Simulation summary

Formula  Symmetry  System  Theory  Computed E$_g$ [eV]  experimental value
CsCuSe3  P-1  -  r2SCAN  0.4  -
CsCuCl3  I4/mcm  -  r²SCAN+rVV10  0.0  CsCuCl3 (hexagonal, P6122): optical gap = 2.2 eV (film, 298 K, direct, UV-Vis Tauc plot)
brucite-type zinc dihydroxide  -  -  HSE06  4.6  -
AgSbO3  C2/m  -  DD-r²SCANH with spin-orbit coupling  2.6  AgSbO3 (phase not stated): band gap = 2.3 eV
antifluorite Li2S  Fm-3m  +4.5% shear strain between [110] and [001]  GW (G₀W₀@PBE)  4.9  -
TlSnF3  Amm2  -  HSE06  3.1  -
BaPbSn$_2$O$_6$  No. 44  -  HSE06  2.6  -
niobium monophosphide  No. 109  at 6 GPa  r2SCAN  0.0  NbP (I41md) at ambient pressure: band gap = 0 eV (a metal, no gap)